Be3Al2Si6O18 (P6/mcc): theory against experiment

C11. Calculations give 290 GPa with optB86b-vdW, 312 GPa with r²SCAN+D4, 286 GPa with rVV10, 313 GPa with PBE0, 320 GPa with r²SCANh, 291 GPa with DFT-PBEsol, 285 GPa with DFT-PBE, 277 GPa with revPBE, 305 GPa with DFT (LDA), 318 GPa with HSE06+D3, 313 GPa with hybrid DFT (HSE06), 313 GPa with DFT (r2SCAN), 314 GPa with SCAN and 315 GPa with r²SCAN+D3. In the lab it is 280 GPa (beryl, single crystal, adiabatic).

Poisson's ratio. Calculations give 0.313 with DFT-PBE, 0.315 with r²SCAN+D3, 0.314 with SCAN, 0.323 with DFT (LDA), 0.317 with optB86b-vdW, 0.319 with DFT-PBEsol, 0.315 with hybrid DFT (HSE06), 0.315 with r²SCAN0, 0.318 with vdW-DF3-opt2, 0.318 with HSE06+D3, 0.315 with PBE0, 0.313 with DFT (r2SCAN), 0.317 with AM05 and 0.316 with revPBE+D3. Measurements give 0.309 (beryl, single crystal, 298 K, sample of density 2.698 g/cm3, Hill average from single-crystal elastic constants, ultrasonic pulse) and 0.306 (beryl, single crystal, 298 K, sample of density 2.724 g/cm3, Hill average from single-crystal elastic constants, ultrasonic pulse).

Grüneisen parameter at 300 K. Calculations give 0.09 with r²SCAN, quasi-harmonic to first order. Measurements give 0.09 (beryl, 298 K).

Formation energy. Calculations give -2.896 eV/atom with DFT-PBEsol, -2.87 eV/atom with revTPSS, -3.075 eV/atom with DFT (r2SCAN), -2.969 eV/atom with PBE0, -3.107 eV/atom with r²SCANh, -2.903 eV/atom with vdW-DF-cx, -2.963 eV/atom with hybrid DFT (HSE06), -2.953 eV/atom with optB86b-vdW, -3.044 eV/atom with HSEsol, -3.056 eV/atom with LAK, -2.839 eV/atom with PBE+D3, -2.814 eV/atom with DFT-PBE, -3.178 eV/atom with DFT (LDA) and -3.15 eV/atom with r²SCAN0. In the lab it is -9007 kJ/mol, or -3.2188 eV/atom (formation enthalpy, beryl, 298 K).

Shear modulus. Calculations give 73 GPa with BEEF-vdW, 79 GPa with DFT (r2SCAN), 72.3 GPa with revPBE+D3, 78.8 GPa with hybrid DFT (HSE06), 74.5 GPa with DFT (LDA), 83 GPa with r²SCAN0, 72.6 GPa with vdW-DF2, 78.9 GPa with PBE0, 77.5 GPa with MS2, 73.4 GPa with revTPSS, 80.8 GPa with r²SCANh, 79 GPa with HSEsol, 72.2 GPa with DFT-PBE and 72.3 GPa with DFT-PBEsol. Experiment gives 78.76 GPa (beryl, single crystal, 298 K, sample of density 2.724 g/cm3, Hill average from single-crystal elastic constants, ultrasonic pulse), 78.8 GPa (beryl, single crystal, 298 K), 79.2 GPa (beryl, 298 K, isotropic average) and 79.15 GPa (beryl, single crystal, 298 K, sample of density 2.698 g/cm3, Hill average from single-crystal elastic constants, ultrasonic pulse).

Mean speed of sound. Calculations give 6.13 km/s with DFT (r2SCAN). In the lab it is 6.043 km/s (measured elastic constants).

Heat capacity at 300 K. Calculations give 429.2 J/(K mol Be3Al2Si6O18) with r²SCAN, quasi-harmonic to first order, at constant pressure, with the electrons' part, if any. Measurements give 478.2 J/(mol K) (heat capacity, beryl, 285 to 373 K, mean over range, semi-transparent), 464.6 J/(mol K) (heat capacity, beryl), 450 J/(mol K) (heat capacity, beryl) and 445.1 J/(mol K) (heat capacity, beryl).

Debye temperature. Calculations give 804 K with DFT (r2SCAN). Experiment gives 799 K (from elastic constants, measured elastic constants).

C12. Calculations give 125 GPa with optB86b-vdW, 121 GPa with DFT-PBE, 127 GPa with DFT-PBEsol, 138 GPa with HSEsol, 125 GPa with revTPSS, 136 GPa with r²SCANh, 126 GPa with vdW-DF3-opt2, 114 GPa with RPBE, 133 GPa with hybrid DFT (HSE06), 132 GPa with DFT (r2SCAN), 135 GPa with DFT (LDA), 135 GPa with LAK, 121 GPa with rVV10 and 134 GPa with PBE0. Experiment gives 128.9 GPa (hexagonal, single crystal, 298 K).